Simulation summary

Calculations on tetragonal Al₄Ga₃Ba₂Si (P-4m2, #115) with r²SCAN yield a K_0 of 57 GPa.
With r²SCAN, we obtain for trigonal Ti₃NiS₆ (P-31c, #163) a K_0 of 69 GPa.
With r²SCAN, we obtain for orthorhombic RuPuB₄ (Cmmm, #65) a K_0 of 231 GPa.
Calculations on monoclinic BeK₂O₂ (P2₁/c, #14) with r²SCAN yield a K_0 of 40 GPa.
Calculations on orthorhombic NbTa₂B₄ (Immm, #71) with r²SCAN yield a K_0 of 301 GPa.
Calculations on NbN (Fm-3m) with AM05 yield a K_0 of 338 GPa. Experiment gives it a bulk modulus of 292 GPa (single crystal, from measured single-crystal elastic constants).
Calculations on orthorhombic NaVOF₄·H₂O (Pna2₁, #33) with r²SCAN yield a K_0 of 21 GPa.
With r2SCAN+rVV10, we obtain for orthorhombic ErSeI (Pmmn, #59) a K_0 of 22 GPa.
With PBEsol, we obtain for rock-salt cerium monosulfide a K_0 of 100 GPa. When CeS (Fm-3m) is measured, the bulk modulus is 82 GPa (powder, isothermal, static compression).
With PBEsol, we obtain for tetragonal Zn₂La₃Ba (P4mm, #99) a K_0 of 28 GPa.
With r2SCAN+U, we obtain for Ni3O4 (Cmmm) a K_0 of 165 GPa.
Calculations on trigonal PS₂ (P-3m1, #164) (fixed AsS₂ cell) with r2SCAN+D3(BJ) yield a K_0 of 23 GPa.
With r2SCAN+U, we obtain for double perovskite WMnCa₂O₆ a K_0 of 145 GPa.
Calculations on ZnAl2Te4 (I-4) with r2SCAN+rVV10 yield a K_0 of 37 GPa.
Calculations on rhombohedral Ba₇InB₆O₁₈ (R-3, #148) with r²SCAN yield a K_0 of 64 GPa.
With r²SCAN, we obtain for rhombohedral Ni₄BaAs₂ (R-3m, #166) a K_0 of 108 GPa.